{"compound": "InGa2PAs2", "space_group": "P3m1", "system": "-3% biaxial strain in the (0001) plane", "method": "GGA-PBEsol", "cell volume per atom [Å³/atom]": 23}
{"compound": "Sn4Ni3", "space_group": "C2/m", "method": "MACE-MPA-0 (machine-learned potential)", "cell volume per atom [Å³/atom]": 18, "experimental value": "volume 17.86 Å³/atom (diffraction)"}
{"compound": "Mg3CaTe4", "space_group": "P-43m", "method": "GGA-PBEsol", "cell volume per atom [Å³/atom]": 36}
{"compound": "AlCdMg6", "space_group": "P4/mmm", "method": "GGA-PBEsol", "cell volume per atom [Å³/atom]": 21}
{"compound": "BiLaSb", "space_group": "Cmcm", "method": "r2SCAN+rVV10", "cell volume per atom [Å³/atom]": 31}
{"compound": "Ga6Cr2Zr3", "space_group": "Pmmn", "method": "r2SCAN meta-GGA", "cell volume per atom [Å³/atom]": 17}
{"compound": "Al6AgNiPt2", "space_group": "P3m1", "method": "EAM (force field)", "cell volume per atom [Å³/atom]": 17}
{"compound": "AgCeCl6", "space_group": "C2/m", "method": "r2SCAN+rVV10", "cell volume per atom [Å³/atom]": 28}
{"compound": "cubic lead antimonate", "method": "r2SCAN meta-GGA", "cell volume per atom [Å³/atom]": 14, "experimental value": "volume 12.78 Å³/atom (diffraction)"}
{"compound": "MoTiCN", "space_group": "R3m", "system": "at 9 GPa", "method": "r2SCAN meta-GGA", "cell volume per atom [Å³/atom]": 10}
{"compound": "wurtzite boron nitride", "method": "HISS", "cell volume per atom [Å³/atom]": 6, "experimental value": "BN (F-43m): volume 5.91 Å³/atom (diffraction)"}
{"compound": "Pt3PdFe4", "space_group": "C222", "method": "SevenNet-l3i5 (machine-learned potential)", "cell volume per atom [Å³/atom]": 14}
{"compound": "TaRbF3", "space_group": "Pm-3m", "method": "HSE06 hybrid DFT", "remark": "doubtful: the cells may be in different spin or electronic states, so their differences needn't come from the stated change", "cell volume per atom [Å³/atom]": 16}
{"compound": "ZnIr5", "space_group": "P4/mmm", "method": "r2SCAN meta-GGA", "cell volume per atom [Å³/atom]": 14}
{"compound": "Sn3Ag2Se6", "space_group": "C2/m", "method": "r2SCAN meta-GGA", "cell volume per atom [Å³/atom]": 24}
{"compound": "ZnBeS2", "space_group": "Pmc21", "method": "r2SCAN meta-GGA", "cell volume per atom [Å³/atom]": 17}
{"compound": "Al2Ge2O7", "space_group": "C2/m", "method": "r2SCAN meta-GGA", "cell volume per atom [Å³/atom]": 11, "experimental value": "Al2Ge2O7 (C2/c): volume 11.39 Å³/atom (diffraction)"}
{"compound": "Sn2GaMg", "space_group": "Cmmm", "method": "r2SCAN meta-GGA", "cell volume per atom [Å³/atom]": 23}
{"compound": "OsAgSr2O6", "space_group": "P-1", "method": "r2SCAN meta-GGA", "cell volume per atom [Å³/atom]": 14}
{"compound": "In2AuS", "space_group": "R-3m", "method": "r2SCAN meta-GGA", "cell volume per atom [Å³/atom]": 22}
{"compound": "Sn3Si2", "space_group": "Imm2", "system": "-1% uniaxial strain along [010]", "method": "SevenNet-l3i5 (machine-learned potential)", "cell volume per atom [Å³/atom]": 29}
{"compound": "GaNaSiS4", "space_group": "Cmcm", "method": "r2SCAN meta-GGA", "cell volume per atom [Å³/atom]": 22}
{"compound": "PtLa2CaSr", "space_group": "P4/mmm", "method": "GGA-PBEsol", "cell volume per atom [Å³/atom]": 38}
{"compound": "SnSSe", "space_group": "P21/m", "method": "r2SCAN+rVV10", "cell volume per atom [Å³/atom]": 25}
{"compound": "CuTiZr2", "space_group": "P4/mmm", "method": "r2SCAN meta-GGA", "cell volume per atom [Å³/atom]": 19}
{"compound": "MgGa2O4", "space_group": "Cmce", "method": "SevenNet-0+D3(BJ) (machine-learned potential)", "cell volume per atom [Å³/atom]": 11}
{"compound": "HfZn3", "space_group": "P63/mmc", "method": "r2SCAN meta-GGA", "cell volume per atom [Å³/atom]": 16}
{"compound": "Ni6TiHf", "space_group": "Cmmm", "method": "HISS", "cell volume per atom [Å³/atom]": 12}
{"compound": "Ru4MgSr10O20", "space_group": "I4/m", "method": "r2SCAN meta-GGA", "cell volume per atom [Å³/atom]": 14}
{"compound": "Ag4Au3Sn2", "space_group": "C2/m", "method": "r2SCAN meta-GGA", "cell volume per atom [Å³/atom]": 19}
{"compound": "MoNiMn2O6", "space_group": "R3", "method": "GGA-PBEsol", "remark": "doubtful", "cell volume per atom [Å³/atom]": 10}
{"compound": "Au4PtMg2", "space_group": "I4/mmm", "method": "r2SCAN meta-GGA", "cell volume per atom [Å³/atom]": 18}